First-principles data

## lanthanum zirconium sulfide (La₂ZrS₅) (Pnma, no. 62)
vdW-DF3-opt2 results
volume: 22 Å3/atom
experiment: volume = 21.71 Å³/atom (100 K, diffraction)

## NbNiTe5 (Cmcm)
r²SCAN+rVV10 results
volume: 27 Å3/atom

## Zn3BeSe4 (P-43m)
r²SCAN results
volume: 21 Å3/atom

## intermetallic Hf₃Zn₂Pb (P4/mmm, no. 123)
HSE12s results
volume: 20 Å3/atom

## Sc₄SeTe₂ (R3̄m, no. 166), biaxial ε∥ = +0.5%, (112̄0) plane
PET-OMat-S (machine-learned potential) results
volume: 25 Å3/atom

## hafnium tantalum selenide (HfTaSe) (P4/nmm, no. 129)
r²SCAN results
volume: 21 Å3/atom

## magnesium cobalt iridium phosphide (Mg₂CoIrP₂) (Ibam, no. 72)
r²SCAN results
volume: 15 Å3/atom

## Sc2C (P-3m1)
BLYP results
volume: 19 Å3/atom